compound; symmetry; system; functional; result; experiment
Ba₂Ag; Amm2; -; HISS; "density of states N(E) averaged over approximately E_F ± 0.2 eV 0.759 states/eV per atom; mean Fermi velocity ⟨v_F⟩ 4.271 10⁵ m/s"; -
ordered ZrSi₀.₅Ge₁.₅; C2; with the lattice vectors of Ti₂SiGe₃; AM05; density of states N(E) averaged over approximately E_F ± 0.2 eV 0.298 states/eV per atom; -
Re₅Ga; Cmmm; -1.5% (100) biaxial strain; PBEsol; "density of states N(E) averaged over approximately E_F ± 0.2 eV 0.934 states/eV per atom; E_strained − E_unstrained 8.960 meV/atom; mean biaxial stress (tension positive) -6.917 GPa"; -
Mn₂CoSn₃; Cmmm; -; LDA; "density of states N(E) averaged over approximately E_F ± 0.2 eV 0.800 states/eV per atom; spin polarization P close to the Fermi level -55.74 %; maximum atom-resolved spin moment 1.981 Bohr magnetons"; -
yuanjiangite (AuSn); -; +0.5% [11-20] uniaxial strain; LDA; "density of states N(E) averaged over approximately E_F ± 0.2 eV 0.329 states/eV per atom; mean Fermi velocity ⟨v_F⟩ 11.40 10⁵ m/s"; -
ScSi; Pnma; -; HSE06; density of states N(E) averaged over approximately E_F ± 0.2 eV 0.385 states/eV per atom; -
A15 Nb3Sn; Pm-3n; -; WC; density of states N(E) averaged over approximately E_F ± 0.2 eV 1.527 states/eV per atom; -
Hf3IrAu2Al3; P-62m; at 4 GPa; r²SCAN; density of states N(E) averaged over approximately E_F ± 0.2 eV 0.426 states/eV per atom; -
Ti₂NbAl; P4/mmm; -; r2SCAN+SOC; "density of states N(E) averaged over approximately E_F ± 0.2 eV 0.995 states/eV per atom; mean Fermi velocity ⟨v_F⟩ 3.592 10⁵ m/s"; -
BaAg2As2; I4/mmm; on the lattice of BaAg2Si2; r2SCAN-L; density of states N(E) averaged over approximately E_F ± 0.2 eV 0.289 states/eV per atom; -
Hf2Mn3Ir; R-3m; spins up-up-down; PBEsol; "density of states N(E) averaged over approximately E_F ± 0.2 eV 0.992 states/eV per atom; spin polarization P close to the Fermi level 1.57 %; maximum atom-resolved spin moment 1.535 Bohr magnetons; energy relative to the solution from a ferromagnetic initial guess -28.83 meV per Mn atom"; -
Zr₂Cu₂GeSiSb₂; P-4m2; with the lattice vectors of Zr₂Cu₂GeSiAs₂; r2SCAN+D3(BJ); density of states N(E) averaged over approximately E_F ± 0.2 eV 0.196 states/eV per atom; -
HfCoZn; Cmcm; under uniaxial strain of +1.5% in the [100] direction, other dimensions fixed; HSE06; "density of states N(E) averaged over approximately E_F ± 0.2 eV 0.359 states/eV per atom; E_strained − E_unstrained 2.557 meV/atom; stress along the uniaxial loading direction (positive for tension) 3.447 GPa"; -
MnCo₃Pt₂Ni₂; P-4m2; at 8 gigapascals; PBEsol; "density of states N(E) averaged over approximately E_F ± 0.2 eV 1.137 states/eV per atom; spin polarization P close to the Fermi level -11.32 %; maximum atom-resolved spin moment 3.090 Bohr magnetons"; -
Al₂In₂PAs₃; C2/m; +3.6% biaxial strain parallel to (001), zero out-of-plane strain; r²SCAN; "density of states N(E) averaged over approximately E_F ± 0.2 eV 0.416 states/eV per atom; E_strained − E_unstrained 26.90 meV/atom; mean biaxial stress (tension positive) 5.449 GPa"; -
IrPd5As; P4/mmm; -; PBEsol; "density of states N(E) averaged over approximately E_F ± 0.2 eV 1.123 states/eV per atom; spin polarization P close to the Fermi level -28.29 %; G_H 56.26 GPa; isotropic Young's modulus in the Voigt–Reuss–Hill (VRH) scheme 154.3 GPa; elastic stiffness coefficient c11 251.6 GPa; elastic stiffness coefficient c12 188.8 GPa"; -
Cu3Au-type Mn₃Ge; -; -; PBEsol; "density of states N(E) averaged over approximately E_F ± 0.2 eV 1.125 states/eV per atom; mean Fermi velocity ⟨v_F⟩ 1.858 10⁵ m/s; spin polarization P close to the Fermi level 62.02 %; maximum atom-resolved spin moment 1.672 Bohr magnetons"; ordered moment = 0.87 μB (powder, for Mn, saturation magnetisation per Mn)
Ni3Sn; Fm-3m; at 16 GPa; sX-LDA; "density of states N(E) averaged over approximately E_F ± 0.2 eV 0.364 states/eV per atom; mean Fermi velocity ⟨v_F⟩ 8.995 10⁵ m/s"; -
NbNiSn; F-43m; at 4.5 GPa; r2SCAN+rVV10; "density of states N(E) averaged over approximately E_F ± 0.2 eV 1.087 states/eV per atom; mean Fermi velocity ⟨v_F⟩ 2.510 10⁵ m/s"; -
CdHg₂Mn₂O₅; R3m; -; r²SCAN; "density of states N(E) averaged over approximately E_F ± 0.2 eV 0.168 states/eV per atom; spin polarization P close to the Fermi level 56.85 %; maximum atom-resolved spin moment 4.038 Bohr magnetons"; -
MoCoNi2; P4/mmm; -; r²SCAN; "density of states N(E) averaged over approximately E_F ± 0.2 eV 1.368 states/eV per atom; mean Fermi velocity ⟨v_F⟩ 2.199 10⁵ m/s"; -
Ga₂AlPN₂; P3m1; -; WC; density of states N(E) averaged over approximately E_F ± 0.2 eV 0.069 states/eV per atom; -
Mn₂AlZn; P4/mmm; -; HISS; "density of states N(E) averaged over approximately E_F ± 0.2 eV 0.238 states/eV per atom; spin polarization P close to the Fermi level -13.22 %; maximum atom-resolved spin moment 4.301 Bohr magnetons"; -
TaCu₂; Fd-3m; +1.6% biaxial strain parallel to (110), zero out-of-plane strain; PBEsol; "density of states N(E) averaged over approximately E_F ± 0.2 eV 1.786 states/eV per atom; E_strained − E_unstrained 8.591 meV/atom; mean biaxial stress (tension positive) 6.337 GPa"; -
Au₂AgPdIn₂; P-4m2; -; PBEsol; "density of states N(E) averaged over approximately E_F ± 0.2 eV 0.394 states/eV per atom; elastic stiffness coefficient c11 85.04 GPa; elastic stiffness coefficient c12 108.8 GPa; elastic stiffness coefficient c13 101.6 GPa; elastic stiffness coefficient c33 113.1 GPa; elastic stiffness coefficient c44 24.71 GPa"; -
AgZnBi; C2/m; +2.4% biaxial strain in the (010) plane; r2SCAN+SOC; density of states N(E) averaged over approximately E_F ± 0.2 eV 0.270 states/eV per atom; -
AgGeSeS₂; C2/m; +3% biaxial strain parallel to (001), zero out-of-plane strain; optB88-vdW; density of states N(E) averaged over approximately E_F ± 0.2 eV 0.636 states/eV per atom; -
HfTaZn; Fmmm; -; PBEsol; "density of states N(E) averaged over approximately E_F ± 0.2 eV 0.817 states/eV per atom; G_H 65.81 GPa; isotropic Young's modulus in the Voigt–Reuss–Hill (VRH) scheme 172.9 GPa; isotropically averaged Drude plasma energy 3.642 eV; orientation-averaged ρλ product 13.66 10⁻¹⁶ Ω m²; VRH Poisson's ratio 0.314"; -
Co₃N; P6₃22; -; vdW-DF2; "density of states N(E) averaged over approximately E_F ± 0.2 eV 1.300 states/eV per atom; spin polarization P close to the Fermi level -35.83 %; maximum atom-resolved spin moment 0.706 Bohr magnetons"; -
BaPdSn2; C2/c; -; AM05; density of states N(E) averaged over approximately E_F ± 0.2 eV 0.586 states/eV per atom; -
Ti2NbSi2; P4/mbm; -1.5% uniaxial strain along [110]; PBEsol; "density of states N(E) averaged over approximately E_F ± 0.2 eV 0.466 states/eV per atom; E_strained − E_unstrained 3.149 meV/atom; stress along the uniaxial loading direction (positive for tension) -4.411 GPa"; -
AlTe; Fm-3m; under uniaxial strain of +1.5% in the [001] direction, other dimensions fixed; PBEsol; "density of states N(E) averaged over approximately E_F ± 0.2 eV 0.442 states/eV per atom; mean Fermi velocity ⟨v_F⟩ 9.844 10⁵ m/s; E_strained − E_unstrained 1.616 meV/atom; stress along the uniaxial loading direction (positive for tension) 1.566 GPa"; -